DFT results

## Zr₇C₂ in P6₃/mmc, #194
DFT (r2SCAN) results
average volume per atom: 19.4 Å^3/atom

## La₃Bi₂Te₃ in I4/mmm, #139
r²SCAN+rVV10 results
average volume per atom: 34.1 Å^3/atom

## Y₂Ge₅ in Pmmn, #59
DFT (r2SCAN) results
average volume per atom: 21.0 Å^3/atom

## C₆S₄I₄ in P1̄, #2
r²SCAN+rVV10 results
average volume per atom: 24.0 Å^3/atom

## ScInS₂ in R3m, #160
TPSSh results
average volume per atom: 22.4 Å^3/atom

## CaPt₂GaSn in P4/nmm, #129
DFT (PBEsol) results
average volume per atom: 20.1 Å^3/atom

## AuCuS in Cmcm, #63
DFT (PBEsol) results
average volume per atom: 17.9 Å^3/atom

## CsBe₄As₃ in P4/mmm, #123
DFT (r2SCAN) results
average volume per atom: 18.9 Å^3/atom

## Sb₃AsS₆ in Pmc2₁, #26
r²SCAN+rVV10 results
average volume per atom: 24.0 Å^3/atom

## Fe2PtNi3 in P4/mmm, -0.8% biaxial strain in the (001) plane
DFT (PBEsol) results
average volume per atom: 11.5 Å^3/atom

## La₃AlTe₆ in Cmc2₁, #36
DFT (r2SCAN) results
average volume per atom: 36.5 Å^3/atom

## Y₄SnAsTe₂ in P2/m, #10
r²SCAN+rVV10 results
average volume per atom: 28.2 Å^3/atom

## Zr₂PbC MAX phase
PET-OMat-S (machine-learned potential) results
average volume per atom: 18.8 Å^3/atom

## Nb3MoRu2 in Cmmm
DFT (LDA) results
average volume per atom: 15.5 Å^3/atom

## Hf₄BiN₂ in R3̄m, #166
HSE06+D3 results
average volume per atom: 16.2 Å^3/atom

## Cu₃AuZn₂ in C2/c, #15
DFT (r2SCAN) results
average volume per atom: 13.4 Å^3/atom

## TiTaN in P4/mmm, #123
SCAN+rVV10 results
average volume per atom: 12.5 Å^3/atom

## Ti₃N in P6₃22, #182
DFT (LDA) results
average volume per atom: 13.1 Å^3/atom

## Al₄Si₃GeO₁₄ in R3̄m, #166
DFT (PBEsol) results
average volume per atom: 8.7 Å^3/atom

## CoNi₄Cu₃ in P2/m, #10, (001) in-plane biaxial strain of -1%
DFT (PBEsol) results
average volume per atom: 10.6 Å^3/atom

## RbIrIO₆ in P312, #149
DFT (r2SCAN) results
average volume per atom: 16.7 Å^3/atom

## 2H-AgNiO2 in P63/mmc
DFT (r2SCAN) results
average volume per atom: 11.3 Å^3/atom
lab value: AgNiO2 (R-3m): volume = 11.45 Å³/atom (diffraction)

## Mn₂Fe₃ in C2/m, #12
DFT (PBEsol) results
average volume per atom: 10.7 Å^3/atom

## IrIn in C2/m
DFT (PBEsol) results
average volume per atom: 18.0 Å^3/atom